Calculated properties

DFT-r2SCAN predicts that MgSn2Y2 (space group #71) has an Y 4d partial density of states at the Fermi level per eV per Y atom of 0.90, a Sn 5s partial density of states at the Fermi level per eV per Sn atom of 0.030 and a Sn 5p partial density of states at the Fermi level per eV per Sn atom of 0.20.
r²SCAN+rVV10 predicts that TaNb2S6 (space group C2/m) has a wavelength of the reflectance dip of 390 nm and a reflectance at the dip of 22 %.
DFT-r2SCAN gives Sm2(SeO3)3 (space group P-1) an average Bader volume per Sm atom of 14.9 Å³, an average Bader volume per Se atom of 16.4 Å³ and an average Bader volume per O atom of 14.8 Å³.
DFT-r2SCAN gives Pt3Rh (space group #47) a N(E_F) with SOC of 1.28 per eV per atom and a cohesive energy including spin-orbit coupling of 5.20 eV atom⁻¹.
DFT-r2SCAN gives the (40-41) Au5Li3S4 surface (space group #166) a surface energy σ of 0.42 J/m^2.
DFT-r2SCAN predicts that CrRu3 (space group #44) has an average Bader charge of Cr of 0.81 e and an average Bader charge of Ru of -0.27 e.
r²SCAN+rVV10 shifted to the HSE06 gap predicts that C4H10DyN3O12 (space group #2) (remark: 4f levels left out) has an energy at which direct absorption first reaches 1 per micrometre of 5.26 eV, a calculated absorption onset energy minus bandgap of 0.07 eV, an energy at which direct absorption first reaches 10 per micrometre of 6.53 eV, a 589 nm absorption coefficient due to k-conserving transitions of 0.00 per μm and a photovoltaic efficiency limit of a 0.5 μm film from direct optical transitions of 0.0 %.
r²SCAN+rVV10 predicts that stannous sulfate (space group #2) has an elastic constant C11 of 59.0 GPa, an elastic constant C12 of 16.6 GPa, an elastic constant C13 of 11.4 GPa, an elastic constant C22 of 48.0 GPa, an elastic constant C23 of 19.8 GPa and an elastic constant C33 of 75.5 GPa.
DFT-r2SCAN predicts that As4Ga7GeNi12 (space group #1) has a mean atomic volume of 13.3 Å³/atom.
HSE06+BSE gives magnesium metavanadate (space group #12) an E_B of the lowest-lying direct exciton of 1.778 eV, a lowest optically allowed excitonic transition energy of 2.678 eV and an index of refraction n at a wavelength of 589 nm accounting for electron-hole attraction of 2.147.
DFT-r2SCAN predicts that Co4NiPt (space group P6/mmm) has a μ_0M of 1.50 T and a spin polarization at E_F of -61 %.
r²SCAN+U predicts that BaO12Ti6 (space group #2) has an enthalpy of formation of -3.32 eV atom⁻¹.
DFT (LDA) predicts that As4Ga3In (space group #25) (ε_biax = +1% in the (010) plane, all other strains zero) has a strain-induced change in total energy of 2.454 meV atom⁻¹ and an average in-plane stress (tensile positive) of 1.579 GPa.
r²SCAN+rVV10 gives C6H2BrF3 (space group Pc) a calculated direct gap E_g^dir of 4.48 eV.
PET-OMAD-S (machine-learned potential) gives BiBr6CdCs (space group #149) a c44 of 4.84 GPa, a Poisson's ratio from the Hill-averaged bulk and shear moduli of 0.330, an aggregate compressional wave velocity V_P of 2.072 km s⁻¹, a v_t (polycrystal) of 1.043 km s⁻¹ and a Debye temperature (elastic) of 101.4 K.
DFT-PBEsol gives Hg2S5Zn3 (space group #160) (uniaxial strain ∥ [11-20]: +2%, transverse dimensions constant) a lowest q = 0 optical phonon frequency ν_opt (minus sign if imaginary) of 23.65 cm⁻¹.
r²SCAN+rVV10 gives hexagonal WSe2 (0001) covered by cubic FeCo (110) (remark: this method failed a lab check: work of separation) a work of separation W_sep of 0.97 J/m^2.
DFT-r2SCAN gives B2Na2Se7 (space group #15) a modulus of rigidity of 10.0 GPa, a modulus of elasticity of 25.9 GPa, a Poisson's ratio of 0.30, a volumetric mass density of 3.90 g/cm³, a B of 20.0 GPa and a universal anisotropy index A^U of 1.9.
AM05 gives Pt3Cd (space group Pm-3m) a mean atomic volume of 15.7 Å³/atom.
r²SCAN+rVV10 predicts that amorphous C60Si40 at 2.815 g/cm³ (remark: a learned potential made the glass; this method failed its lab check; its conductivities tend to be low) has an Allen-Feldman thermal conductivity at 600 K of 1.61 W/(m·K).
r²SCAN+U shifted to the HSE06 gap gives NiO2Te (space group #1) a calculated absorption onset energy minus bandgap of 0.25 eV, an energy at which direct absorption first reaches 10 per micrometre of 3.18 eV, a 589 nm absorption coefficient due to k-conserving transitions of 0.00 per μm and a photovoltaic efficiency limit of a 0.5 μm film from direct optical transitions of 7.4 %.
DFT-r2SCAN gives Mg3MnRh4 (space group Pmmm) a K_0 of 139 GPa.
DFT-r2SCAN predicts that Ca3O3S4V2 (space group #173) (600 K) has a κ_L of 0.99 W/(m·K), a κ_L (isotopically pure) of 0.99 W/(m·K), a lattice thermal conductivity at a grain size of 100 nm of 0.94 W/(m·K), a lattice heat diffusivity of 0.45 mm²/s, an isochoric volumetric heat capacity of 2.21 MJ/(m³ K) and a heat-capacity-weighted anharmonic phonon linewidth as a percentage of frequency of 6.7.
DFT-r2SCAN gives Ge substituting for P in Ga3AlPAs3 (space group P3m1) (1 in 4) a calculated largest E_g near the Fermi energy of 1.073 eV and a calculated E_LUMO − E_HOMO of 0.000 eV.
DFT-r2SCAN gives MnRu2Ta (space group #225) a reflectance at 450 nm of 57 %, a reflectance at 550 nm of 55 %, a reflectance at 633 nm of 54 % and a reflectance at 650 nm of 54 %.
DFT-r2SCAN gives AlFe2GaHf2Ir2 (space group #115) a main component V_zz of the EFG tensor at Fe of 0.084 ×10²¹ V/m², an EFG asymmetry parameter η at the Fe site of 0.92, a main component V_zz of the EFG tensor at Ga of 0.11 ×10²¹ V/m², an EFG asymmetry parameter η at the Ga site of 0.00, a size of the Ga NMR quadrupolar coupling C_Q of 0.453 MHz and a max. NQR freq. (Ga) of 0.227 MHz.
DFT-HSE06 predicts that Bi2O2S (space group Pnnm) (+0.5% uniaxial strain along [001]) has an a of 3.909 angstrom, a b-axis length of 11.91 angstrom, a c of 3.854 angstrom, a volumetric mass density of 8.921 g/cm³, an avg. NN distance r_NN of 2.349 angstrom and a shortest S–X distance (X in the first shell) of 2.984 angstrom. Experimentally, Bi2O2S (Pnnm) has a = 3.874 Å (X-ray diffraction, on the paper's own axes).
r²SCAN+rVV10 gives Br6InRb (space group #1) a size of the In NMR quadrupolar coupling C_Q of 45.9 MHz and a max. NQR freq. (In) of 7.59 MHz.
DFT-HSE06 gives interstitial silicon in P10Si7Sr (space group #1) (remark: further charges may be stable) a (2+/+) CTL above the VBM of 1.28 eV, a (2+/+) CTL below the CBM of 0.08 eV, a (+/0) CTL above the VBM of 1.34 eV and a donor ionization energy (+/0) of 0.02 eV.
r²SCAN with HSE06 band edges predicts that hydrogen at an interstitial site in Bi2F2O9Rb2Se3 (space group #8) has a (+/−) CTL above the VBM of 2.97 eV and a (+/−) CTL below the CBM of 1.56 eV.
DFT-r2SCAN predicts that Nb14RuV (space group #123) has a mean atomic volume of 17.4 Å³/atom.
r²SCAN with HSE06 band edges predicts that a nitrogen substitutional on oxygen in MgO6Pd2Pt (space group #65) (defect at 8p (0.21, 0.37, 0), chemical potentials at which the host's decomposition phases coexist) has a defect formation energy E^f for a mid-gap Fermi level of 3.13 eV.